Simulation summary

monoclinic CuCdGaS3 (Cm)
functional: DFT-LDA
remark: doubtful: it includes the strain energy of another functional's geometry
formation energy per atom: -0.66 eV per atom

orthorhombic Hf5Bi (Cmmm)
functional: r²SCAN
Vzz(Bi): 9.55 ×10²¹ V/m²
quadrupole asymmetry parameter for bismuth: 0.15
Bi quadrupolar coupling constant CQ (absolute value): 97.4 MHz
highest Bi NQR frequency: 16.2 MHz

tetragonal AlBP2 (P-4m2)
functional: PBEsol on HSE06 bands + SOC
remark: doubtful
one-third of the trace of the hole mobility tensor at 300 K: 466.0 cm2/V·s
hole mobility parallel to c at T = 300 K: 451.6 cm2/V·s
average μh normal to the stress axis at 300 K: 462.4 cm2/V·s

2H-tantalum disulfide
functional: r2SCAN+D3(BJ)
mean atomic volume: 19.3 Å3/atom
experimental value: volume 19.18 Å³/atom (diffraction)

CaTe3O8 (C2/c), F on O's site, site 8f at 0.1 0.24 0.12
functional: r2SCAN with HSE06 band edges
spectral width of the emission at T = 300 K (h⁺ capture, initial q = -1): 0.63 eV

orthorhombic Sr4CrTaO8 (Cmmm), 300 K
functional: r2SCAN+U
50% quantile of the κL-weighted phonon frequency distribution for a 100 nm grain size: 116 cm^-1
90% quantile of the κL-weighted phonon frequency distribution for a 100 nm grain size: 381 cm^-1

monoclinic Bi(HSeO3)(SeO3) (Cc), substitutional chlorine on the oxygen site, 4a (0.24, 0.23, 0.13)
functional: r2SCAN+rVV10 with HSE06 band edges
no. of unpaired e⁻ (charge +1): 0.00
no. of unpaired e⁻ (charge 0): 1
no. of unpaired e⁻ (charge -1): 0.00

Ag(BF4)F (P4/n)
functional: r²SCAN
formation energy per atom: -2.33 eV per atom

rhombohedral K3SbSe3 (R3m)
functional: r²SCAN
remark: without LO-TO splitting
highest phonon wavenumber at q = 0 (without LO–TO splitting): 220 cm^-1

orthorhombic ScTaRu (Cmcm)
functional: r²SCAN
average interband contribution to Im(ε) in the 800–2500 nm range: 27

cubic ordered GaSb0.25As0.75 (P-43m), arsenic-on-antimony antisite defect, at the defect's most favorable μ limit
functional: r2SCAN+rVV10 with HSE06 band edges
remark: Its formation energy is below zero at every Fermi level, so either the crystal takes up this defect in bulk, or a competing phase that would limit it isn't listed
formation energy E_f of the defect with charge 0 for a Fermi level at the top of the valence band: -0.19 eV

orthorhombic Sr3AlP3 (Cmce)
functional: r2SCAN+rVV10 and r2SCAN
wavenumber of the most intense infrared band: 371 cm^-1
integrated IR intensity (strongest peak): 685 km/mol
summed IR intensity ΣI_IR: 3812 km/mol
highest infrared-active longitudinal optical mode frequency: 425 cm^-1

CaPtSn2Si (I4mm)
functional: GGA-PBEsol
N(E) within ~0.2 eV of EF: 0.265 states/eV per atom
G_VRH: 25.57 GPa
E_VRH: 69.47 GPa
C11: 109.2 GPa
C12: 58.99 GPa
C13: 71.28 GPa

monoclinic Mg2ZrO4 (C2/m)
functional: r²SCAN
mean Mg on-site force constant: 206 N/m
mean Zr on-site force constant: 347 N/m
mean O on-site force constant: 210 N/m

Rb2PtC6N6 (P-31m), on the lattice of K2PtC6N6
functional: HSE
calculated Eg^dir: 7.432 eV

Cs2Cu2ThS4 (Pbam), (210) surface
functional: r²SCAN
remark: may be polar
γ_surf: 0.28 J m-2

KEr2CuSe4 (Cmcm)
functional: r²SCAN
elastic constant C11: 111 GPa
elastic constant C12: 31.1 GPa
elastic constant C13: 24.3 GPa
elastic constant C22: 75.2 GPa
elastic constant C23: 34.7 GPa
elastic constant C33: 94.8 GPa

LiSi2N3 (Cmc21), interstitial N
functional: r2SCAN with HSE06 band edges
(−/2−) thermodynamic transition level above the valence band edge: 3.96 eV
(−/2−) thermodynamic transition level below the conduction band edge: 2.55 eV
(2−/3−) thermodynamic transition level above the valence band edge: 4.28 eV
(2−/3−) thermodynamic transition level below the conduction band edge: 2.23 eV

tetragonal CsRb3N6I2 (P4)
functional: GGA-PBEsol
mean atomic volume: 26.6 Å3/atom

trigonal ZrNb3V8 (P3m1)
functional: r²SCAN
elastic constant C11: 211 GPa
elastic constant C12: 175 GPa
elastic constant C13: 159 GPa
elastic constant C33: 226 GPa
elastic constant C44: 19.8 GPa
elastic constant C14: 0.7 GPa

ScHfN2 (P4/mmm)
functional: vdW-DF-cx
N(E) within ~0.2 eV of EF: 0.216 states/eV per atom
average Fermi velocity: 9.226 10⁵ m/s

triclinic BaMn2(P2O7)2 (P-1)
functional: HSE
largest sphere-integrated Mn moment magnitude: 3.36 μB

orthorhombic V2FeRh5 (Pbam)
functional: r²SCAN
occupation n_3d per V atom: 3.8
occupied V 3d band centre relative to EF: -2.41 eV
occupation n_3d per Fe atom: 6.5
occupied Fe 3d band centre relative to EF: -3.13 eV
occupation n_4d per Rh atom: 8.2
occupied Rh 4d band centre relative to EF: -3.19 eV

Sr3CaS4 (P4/mmm)
functional: r2SCAN+rVV10
me*: 0.42 mₑ

enargite-type copper thiophosphate, native sulfur interstitial
functional: r2SCAN with HSE06 band edges
remark: further charges may be stable
no. of unpaired e⁻ (charge 0): 0.00
no. of unpaired e⁻ (charge -1): 1

tetragonal TiCo6Al (P4/mmm)
functional: r²SCAN
electronic DOS at the Fermi energy: 0.47 per eV per atom

tetragonal Sr2CaZr3O9 (P4/mmm), (110) slab, atoms: as cut, against: water
functional: HSE06, as a correction to r2SCAN+rVV10
E_vac − E_VBM (HSE06): 9.25 eV
surface electron affinity χ calculated with HSE06: 4.37 eV

Sn2TeS6 (P-31m), holes
functional: r2SCAN + SOC
remark: The undoped crystal's own electrons and holes change the coefficient by 10 μV/K or more up to 10¹⁸ per cm³ at 900 K, and the second set's often at heavier doping and lower temperature too. Those values hang on the gap, and on giving electrons and holes the same relaxation time. r2SCAN usually makes a gap too narrow. HSE06 gives these bands a gap of 1.36 eV
maximum S²σ/τ at 300 K: 6.3 ×10¹⁰ W/(m K² s)
maximum S²σ/τ at 600 K: 19 ×10¹⁰ W/(m K² s)
maximum S²σ/τ at 900 K: 33 ×10¹⁰ W/(m K² s)

V2TeSe3 (Pm)
functional: r2SCAN+rVV10
electronic DOS at the Fermi energy: 0.40 per eV per atom

rhombohedral Gd3BiSn4O14 (R-3m)
functional: r²SCAN
me*: 0.56 mₑ

tetragonal Rb2NaHoF6 (I4/m), substitutional magnesium on the sodium site, at the defect's most favorable μ limit
functional: r2SCAN with HSE06 band edges
remark: further charges may be stable
formation energy (EF = Eg/2): -2.64 eV

monoclinic Sc6Te3SeS2 (C2/m)
functional: r²SCAN
electronic DOS at the Fermi energy: 0.39 per eV per atom